CdI2-type cobalt bromide, freestanding sheet, 1-layer by mTASK => largest spin moment on one atom 2.733 μB
EuOH (No. 166), -4.5% biaxial strain parallel to (0001), zero out-of-plane strain by r2SCANh => largest spin moment on one atom 5.985 μB, energy relative to the unstrained cell 55.08 meV/atom, mean in-plane stress, positive in tension -16.20 GPa
PbMn2F6 (P-31m), spins ferromagnetic by optB88-vdW => largest spin moment on one atom 4.610 μB
CoOsBaO6 (No. 149) by r2SCAN => largest spin moment on one atom 0.532 μB
Co2CrSe4 (P-42m) by HSE06 (remark: doubtful) => largest spin moment on one atom 2.348 μB
CoSr2Ge2O7 (No. 113) by SOGGA => largest spin moment on one atom 2.510 μB [experimental value: ordered moment = 2.81 μB (for Co, 2.5 K, neutron powder diffraction)]
CoPb2TeO6 (No. 148), +1.2% axial strain in the [0001] direction by r2SCAN => largest spin moment on one atom 2.696 μB, energy relative to the unstrained cell 0.909 meV/atom, uniaxial stress, positive in tension 2.056 GPa [experimental value: CoPb2TeO6 (P21/c): ordered moment = 2.43 μB (for Co, at 5 K, by neutron diffraction, on a powder)]
VTiO4 (No. 20), (110) surface plane, 4.6 Å thin film by HSEsol => largest spin moment on one atom 0.801 μB